Computed values

- K2PtRuO6 (Imma): r2SCAN volume per atom 13.7 A^3/atom
- Ga1 Li2 Rh1 (F-43m): PET-OMAD-S (machine-learned potential) volume per atom 12.9 A^3/atom [observed: volume = 13.72 Å³/atom (diffraction)]
- antifluorite Na2Te, -1.6% (001) biaxial strain: PBEsol volume per atom 31.0 A^3/atom [observed: unstrained Na2Te (Fm-3m): volume = 32.60 Å³/atom (diffraction)]
- Ge1 Si5 (I-4m2): LDA volume per atom 19.9 A^3/atom
- As1 Cu1 Li2 (F-43m): r2SCAN volume per atom 13.1 A^3/atom
- Mg3 S2 Te1 (Imm2): r2SCAN+rVV10 volume per atom 25.6 A^3/atom
- fluorite-type LaH2, +3% (001) biaxial strain: SevenNet-0 (machine-learned potential) volume per atom 15.4 A^3/atom [observed: unstrained LaH2 (Fm-3m): volume = 15.09 Å³/atom (diffraction)]
- As3 Cl1 Hg2 (C2/c): r2SCAN volume per atom 25.4 A^3/atom
- Be1 C2 Ca1 O6 (I-42d): r2SCAN volume per atom 10.9 A^3/atom
- Ca3Bi2Si3O12 (Ia-3d): r2SCAN volume per atom 12.8 A^3/atom
- As1 K3 S3 Se1 (R3c): r2SCAN volume per atom 29.4 A^3/atom
- Be7B40C (P1): r2SCAN volume per atom 7.3 A^3/atom